Calculated properties

Formula  Symmetry  System  Theory  Result  experiment
orthorhombic tridymite (silicon dioxide)  C222_1  uniaxially strained by +1% along [100]  r²SCAN  calculated minimum direct energy gap 6.266 eV  unstrained SiO2 (P42/mnm): optical gap 8.75 eV (single crystal, 290 K, optical absorption threshold)
N (nitrogen)  Cmcm  uniaxially strained by +1.5% along [010]  rev-vdW-DF2  calculated minimum direct energy gap 6.998 eV  N2 (Pa-3): optical gap 8.5 eV (film, 6 K, VUV absorption)
LiSO3F (lithium fluorosulfonate)  C2/m  2D sheet, 2-layer-thick film  HSE  calculated minimum direct energy gap 8.083 eV  -
Hf1 O6 Sc1 Ta1  P-31c  -  ωB97X  calculated minimum direct energy gap 10.64 eV  -
F1 Ir1 S1  P3m1  at a pressure of 4 GPa  GW (G0W0 from r2SCAN)  calculated minimum direct energy gap 2.983 eV  -
Ir1 Li1 Nb1 Tl1  F-43m  keeping the LiNbIrAl lattice  HSE12  calculated minimum direct energy gap 1.899 eV; directional harmonic mean hole mass ⟨1/m_h*⟩⁻¹ 0.274 m₀  -
monoclinic tetrathiafulvalene (C6H4S4)  -  at a pressure of 4 GPa  HSE06+D3(BJ)  calculated minimum direct energy gap 1.779 eV  -
As1 Li1 N2  I-42d  -  SOGGA11  calculated minimum direct energy gap 3.715 eV  -
Cd1 Mg2 O3  P-3m1  -  HSE  calculated minimum direct energy gap 3.774 eV  -
Ag3 P1 Se4  Pmn2_1  -  GGA-PBEsol  calculated minimum direct energy gap 0.493 eV  -
Bi4 Se3 Te3  R3m  -  HSE  calculated minimum direct energy gap 0.605 eV  -
Ag1 Ba1 Bi1 Sr1  F-43m  under biaxial strain of +4.5% in the (111) plane, other dimensions fixed  HSE  calculated minimum direct energy gap 0.449 eV; E(ε) − E(0) 27.34 meV atom⁻¹; average in-plane normal stress (+ tensile, − compressive) 2.465 GPa  -
wurtzite magnesium telluride  -  +3% [11-20]/[0001] shear strain  M06-HF  calculated minimum direct energy gap 7.455 eV  unstrained MgTe (β, wurtzite, P63mc): band gap 3.49 eV (direct)
BiBr3 (bismuth tribromide)  R-3  -  r2SCAN+D3(BJ)  calculated minimum direct energy gap 3.138 eV  -
Ag2 Ba1 Mg1 O8 V2  P-3  uniaxially strained by +0.8% along [0001]  PBE0  calculated minimum direct energy gap 5.389 eV  -
Br1 O6 Rh1 Sr1  P312  -  optB86b-vdW  calculated minimum direct energy gap 1.329 eV  -